First-principles data

Within PBEsol, tetragonal BiGa2Sr (space group No. 123) (on the lattice of SrSn2Bi) (remark: without LO-TO splitting) is found to have a top zone-centre optical mode of 127 cm-1. InGaTa4Te4 (space group Pbam) was studied in r²SCAN, where its modulus of rigidity (G) equals 14 GPa and its Young's modulus equals 35 GPa. tetragonal HgMg2Te4Zn (space group No. 121) was studied in r²SCAN, where its direction-averaged optical dielectric constant equals 7.082 and its direction-averaged n(0) equals 2.661. Within r²SCAN, orthorhombic Ag2GeS3 (space group No. 36) (remark: signs depend on the cell's orientation) is found to have a SHG tensor component d31 of -29.4 pm/V, a SHG tensor component d32 of -29.0 pm/V and a SHG tensor component d33 of 25.5 pm/V. hexagonal BaOTeZn (space group No. 186) was studied in r2SCAN and r2SCAN+rVV10 (remark: signs depend on the cell's orientation), where its linear EO (Pockels) coefficient r33 equals 2.75 pm/V, its linear EO (Pockels) coefficient r51 equals 0.40 pm/V and its linear EO (Pockels) coefficient r13 equals 0.18 pm/V. Within r2SCAN+rVV10, the monoclinic Se3Zr2(010) surface (space group No. 12) is found to have a specific surface energy of 0.7 J m⁻². Within r²SCAN, La3Ta2P2N4 (space group I4/mmm) is found to have a n(La 5d) per atom summed over filled states of 1.6, a mean energy of the filled lanthanum 5d states measured from the Fermi level of -3.58 eV, a n(La 4f) per atom summed over filled states of 0.2, a mean energy of the filled lanthanum 4f states measured from the Fermi level of -2.48 eV, a n(Ta 5d) per atom summed over filled states of 3.0 and a mean energy of the filled tantalum 5d states measured from the Fermi level of -4.14 eV. Ra3SrSe4 (space group Cmmm) was studied in mBJ (remark: doubtful), where its orientationally averaged effective hole mass (harmonic average) equals 0.636 m₀. trigonal BaIrO6Rh (space group No. 149) (at 300 K) was studied in r²SCAN, where its heat-carrier mean free path (median) equals 12 nm, its median phonon group velocity (heat-carrying modes) equals 2.3 km s⁻¹ and its κ-weighted median phonon relaxation time equals 6.0 ps. orthorhombic N3Ti4 (space group No. 65) was studied in r²SCAN, where its lowest optical phonon frequency at Γ (imaginary shown as negative) equals 220.3 cm-1. Ca2RhO5 (space group Pna21) was studied in r²SCAN, where its modulus of rigidity (G) equals 44 GPa and its Young's modulus equals 114 GPa. Within r2SCAN+rVV10 shifted to the HSE06 gap, triclinic Br5CPr3 (space group No. 2) is found to have a long-wavelength refractive index of 2.58, a clamped-ion dielectric permittivity ε(∞) of 6.64, a n(589 nm) of 2.71, a static electronic birefringence of 0.181, a double refraction for 589 nm light of 1.770 and a direct absorption onset at α = 1 μm⁻¹ of 1.09 eV. Ni3Te4 (space group Fd-3m) was studied in r²SCAN, where its degree of spin polarisation at the Fermi energy equals -1 %. Within r²SCAN, HfNb2Mo (space group F-43m) is found to have a bulk modulus B of 172 GPa. chalcopyrite copper indium sulfide (space group No. 122) was studied in HSE06, where its volume equals 22 Å³/atom. In the lab, CuInS2 (I-42d) shows a volume of 21.04 Å³/atom (diffraction). A Ca vacancy in monoclinic Ca3Hf4O12Sr (space group No. 6) (site 1b at 0.5 0.5 0.41, in the growth that favours it most) was studied in r2SCAN with HSE06 band edges, where its defect formation energy of the +4 charge state for E_F at the valence band edge equals 1.04 eV, its defect formation energy of the +2 charge state for E_F at the valence band edge equals 1.68 eV, its defect formation energy of the +1 charge state for E_F at the valence band edge equals 2.90 eV, its defect formation energy of the 0 charge state for E_F at the valence band edge equals 4.21 eV, its defect formation energy of the -1 charge state for E_F at the valence band edge equals 4.85 eV and its defect formation energy of the -2 charge state for E_F at the valence band edge equals 6.19 eV. Within r2SCAN+rVV10 with HSE06 band edges, an In vacancy in triclinic In2SeTe3Zn (space group No. 1) (site 1a at 0.48 0.52 1.0, in the growth that favours it most) is found to have a defect formation energy of the -3 charge state for E_F at the valence band edge of 4.98 eV. Within the RPA on formation and cohesion (on r2SCAN's orbitals), tetragonal barium yttrium tantalate is found to have a cohesive energy E_coh from ACFDT-RPA of 6.56 eV atom⁻¹ and a ΔE_f^RPA of -3.49 eV atom⁻¹. orthorhombic dinitrogen trioxide (space group No. 19) was studied in HSE06, where its clamped-ion dielectric permittivity ε(∞) equals 2.60, its refraction index equals 1.61, its double refraction equals 0.145, its below-gap reflectance equals 0.055 and its optical polarizability equals 5.48 Å³ per formula unit. ScPt2Au (space group I-4m2) was studied in r²SCAN, where its mean Bader charge on scandium atoms equals 1.72 e, its mean Bader charge on platinum atoms equals -0.64 e and its mean Bader charge on gold atoms equals -0.45 e. H in an interstitial position in monoclinic Ba2O3Zn (space group No. 15) (in the growth that favours it most) was studied in r2SCAN with HSE06 band edges, where its defect formation energy of the +1 charge state for E_F at the valence band edge equals -1.23 eV and its defect formation energy of the -1 charge state for E_F at the valence band edge equals 4.51 eV. Within r2SCAN+rVV10, spinel Lu2MgSe4 is found to have a mass-specific isochoric heat capacity at 298 K of 0.241 J/g·K. hexagonal GeHf3Ru3Si2 (space group No. 189) was studied in r²SCAN, where its electronic DOS at the Fermi energy equals 0.38 per eV per atom. P63/mmc Ti2AlC(0001) on F-43m AlAs(111)A was studied in r2SCAN+rVV10 with HSE06 band edges (remark: this method failed a lab check: a barrier's change between two metals on one substrate), where its n-SBH equals 0.592 eV and its p-SBH equals 1.39 eV. Within r2SCAN+rVV10 shifted to the HSE06 gap, Ge(NH2)2F2 (space group C2/m) is found to have a direct absorption onset at α = 1 μm⁻¹ of 6.81 eV, a calculated energy difference ΔE (absorption onset minus band gap) of 1.06 eV, a direct absorption onset at α = 10 μm⁻¹ of 7.70 eV, an absorption coefficient at 589 nm from direct transitions of 0.00 per μm and a photovoltaic efficiency limit of a 0.5 μm film from direct optical transitions of 0.0 %. Sr4N2F5 (space group Immm) was studied in r²SCAN, where its single-crystal elastic constant C11 equals 110 GPa, its single-crystal elastic constant C12 equals 43.2 GPa, its single-crystal elastic constant C13 equals 27.0 GPa, its single-crystal elastic constant C22 equals 110 GPa, its single-crystal elastic constant C23 equals 42.9 GPa and its single-crystal elastic constant C33 equals 124 GPa. Within r²SCAN, hexagonal AlMg14Si (space group No. 187) is found to have a product of resistivity and electron mean free path along the least favourable axis of 14.7 ×10⁻¹⁶ Ω m². monoclinic Ga2MoO6V (space group No. 15) (at 300 K) was studied in r2SCAN+U, where its third-order anharmonic force in classically sampled thermal configurations as a percent of the harmonic force equals 16, its percentage share of four-phonon interactions in the scattering of heat-conducting phonons equals 7 and its off-diagonal contribution to lattice thermal conductivity in percent equals 3. Rb2HfO3 (space group Cmcm) was studied in r²SCAN, where its formation energy equals -2.7 eV atom⁻¹. Within PBEsol, LiAuF2 (space group R-3m) is found to have a formation energy of -1.8 eV atom⁻¹. Within r2SCAN+rVV10, amorphous germanium-tellurium-selenium (50 at.% Ge, 33 at.% Te and 17 at.% Se) (remark: a learned potential made the glass) is found to have a dens. of 5.33 g/cm^3. the monoclinic Ge2SeTe(001) surface (space group No. 6) (outermost layer Te, subsurface Ge) was studied in r2SCAN+rVV10, where its vacuum work function equals 4.4 eV.